According to lab measurements, BaAgP3O9 (P212121, 56 atoms per cell, diffraction) has a unit-cell volume of 805.5 Å³. In the laboratory, Ti3Pt (Pm-3n, Z = 2, consensus of five earlier reports) shows a unit-cell volume of 127.3 Å³.